Simulation summary

Compound & Space group & System & Theory & Remark & Result & experiment \\
\hline
Fe7 Ni1 & Cmmm & +3.6% biaxial strain in the (001) plane, other dimensions held & DFT (PBEsol) & - & mean nearest-neighbour (NN) spacing 2.440 Å; shortest Ni–X distance (X in the first shell) 2.440 Å; longest Ni bond length in the first coordination shell 2.500 Å & - \\
Hf2 N2 Se1 & Immm & - & HSE06+BSE & - & n at 589 nm including e–h interaction 3.003 & - \\
TiSi & P4/mmm & - & HSE06 hybrid DFT & doubtful: it includes the strain energy of another functional's geometry & formation energy per atom 0.1 eV per atom & TiSi (Pnma): formation enthalpy -145 kJ/mol (direct reaction calorimetry) \\
tripod kagome Gd3Mg2Sb3O14 & - & - & r2SCAN meta-GGA & - & μ0M 0.30 T & - \\
Ru(0001) contact to monolayer ZrSe3 & - & - & r²SCAN+rVV10 with HSE06 band edges & the sheet didn't stay whole; this method failed a lab check: a barrier's change between two contacts, against spectra & Schottky barrier to the conduction band 0.124 eV; Schottky barrier to the valence band 1.10 eV & - \\
Pnma GdScO3(100) on P21/c LaTaO4(100) & - & - & r²SCAN+rVV10 with HSE06 band edges & 4f levels left out & valence band step from LaTaO4 to GdScO3 0.532 eV; conduction band step from LaTaO4 to GdScO3 1.82 eV & - \\
Ge4 S3 Te1 & C2/m & - & BLYP & doubtful: it includes the strain energy of another functional's geometry & formation energy per atom -0.1 eV per atom & - \\
Ba7 Hf4 Hg2 O21 Zn4 & I-4m2 & - & r2SCAN meta-GGA & - & formation energy per atom -2.7 eV per atom & - \\
Fe1 Sc3 Y1 & Pm-3m & - & r2SCAN meta-GGA & - & n(Y 4d) per atom summed over filled states 2.2; yttrium 4d band centre (filled states only, Fermi level at zero) -1.20 eV; n(Sc 3d) per atom summed over filled states 1.8; scandium 3d band centre (filled states only, Fermi level at zero) -1.44 eV; n(Fe 3d) per atom summed over filled states 7.1; iron 3d band centre (filled states only, Fermi level at zero) -1.79 eV & - \\
Al1 Cu1 S1 Te1 & Cc & F dopant on a Te site & r²SCAN with HSE06 band edges & - & (+/−) charge transition level above the VBM 1.51 eV; (+/−) charge transition level below the CBM 0.97 eV & - \\
Cu2Mg2(SO4)3 & Pbcn & - & HSE06 hybrid DFT & - & calculated band-gap energy 4.3 eV & - \\
Ac1 H1 Li1 P1 & P4/nmm & - & DFT (PBEsol) & - & lowest zone-center optical phonon frequency (negative if imaginary) 79.51 cm⁻¹ & - \\
Nb5 O9 Sr2 & P4/mmm & - & r2SCAN meta-GGA & - & Sr-site Vzz -0.35 ×10²¹ V/m²; asymmetry parameter η of the Sr EFG tensor 0.00; absolute value of eQV_zz/h at the strontium nucleus 2.58 MHz; frequency of the uppermost Sr NQR line 0.430 MHz & - \\
Au1 Ba3 Ca1 & Pm-3m & - & r2SCAN meta-GGA & - & mean imaginary part of the interband dielectric function from 800 to 2500 nm 30 & - \\
Cs4CdGa12Sb6P4 & R-3 & - & r2SCAN meta-GGA & - & bulk modulus K 48 GPa & - \\
C18H15Cl6NO5 & P1 & - & r²SCAN+rVV10 & - & energy above the hull (EAH) 242 meV per atom; E_coh 4.78 eV per atom; density ρ 1.76 g/cm^3 & - \\